Computed values

r²SCAN predicts that magnesia (MgO) (Fm-3m) has a mean linear thermal expansion (100 K) of 2.4 ppm/K, a mean linear thermal expansion (200 K) of 7.9 ppm/K, a mean linear thermal expansion (300 K) of 10.7 ppm/K, a mean linear thermal expansion (400 K) of 12.1 ppm/K, a mean linear thermal expansion (500 K) of 12.8 ppm/K and a mean linear thermal expansion (700 K) of 13.5 ppm/K. In experiments on it, the linear thermal expansion coefficient is 11 10⁻⁶/K (polycrystal, 293 K). r²SCAN predicts that BaSr₃O₄ (Cmmm) has a mean linear thermal expansion (1000 K) of 14.5 ppm/K. r²SCAN predicts that B8 aluminum arsenide has a mean linear thermal expansion (100 K) of 8.9 ppm/K, a mean linear thermal expansion (200 K) of 13.6 ppm/K, a mean linear thermal expansion (300 K) of 15.0 ppm/K, a mean linear thermal expansion (400 K) of 15.5 ppm/K, a mean linear thermal expansion (500 K) of 15.8 ppm/K and a mean linear thermal expansion (700 K) of 16.0 ppm/K. In experiments on AlAs (zincblende, F-43m), the linear thermal expansion coefficient is 5.3 10⁻⁶/K (293 to 1273 K, nominal 20-1000 C mean, from bond distances). r2SCAN+rVV10 gives 2H-MoSe2 (P63/mmc) a mean linear thermal expansion (100 K) of 4.9 ppm/K, a mean linear thermal expansion (200 K) of 6.6 ppm/K, a mean linear thermal expansion (300 K) of 7.1 ppm/K, a mean linear thermal expansion (400 K) of 7.3 ppm/K, a mean linear thermal expansion (500 K) of 7.4 ppm/K and a mean linear thermal expansion (700 K) of 7.5 ppm/K. Experiment gives it a linear thermal expansion coefficient of 7.2 10⁻⁶/K (in the basal plane, 293 to 1073 K, X-ray diffraction). r²SCAN predicts that D03 Fe3Co (Fm-3m) has a mean linear thermal expansion (1000 K) of 11.9 ppm/K and a mean linear thermal expansion (1300 K) of 12.2 ppm/K.